DFT results

G0W0+BSE gives urea (CH4N2O) [P-421m, no. 113] (at 6 GPa) a binding energy of the lowest direct exciton of 2.064 eV, an energy of the lowest bright exciton of 7.202 eV and a refractive index at 589 nm with excitons of 1.696. Experiment gives CH4N2O (P-421m) at ambient pressure a refractive index of 1.484 (at 589 nm, in the basal plane, mineralogical optical data).
HSE06+BSE predicts that monoclinic Sn2H2Cl4 [P21/c, no. 14] has a binding energy of the lowest direct exciton of 1.055 eV, an energy of the lowest bright exciton of 3.405 eV and a refractive index at 589 nm with excitons of 2.088.
HSE06+BSE predicts that rhombohedral LiFeHfTiO6 [R3, no. 146] has a binding energy of the lowest direct exciton of 0.858 eV, an energy of the lowest bright exciton of 3.823 eV and a refractive index at 589 nm with excitons of 2.231.
HSE06+BSE predicts that hexagonal boron nitride [P-6m2, no. 187] (+3% uniaxial strain along [1-100]) has a binding energy of the lowest direct exciton of 0.642 eV, an energy of the lowest bright exciton of 5.010 eV and a refractive index at 589 nm with excitons of 2.195. Experimentally, unstrained BN (hBN, P63/mmc) has an exciton binding energy of 149 meV (single crystal, optical absorption and cathodoluminescence). Experimentally, unstrained BN (zincblende, F-43m) has a refractive index of 2.117 (visible range).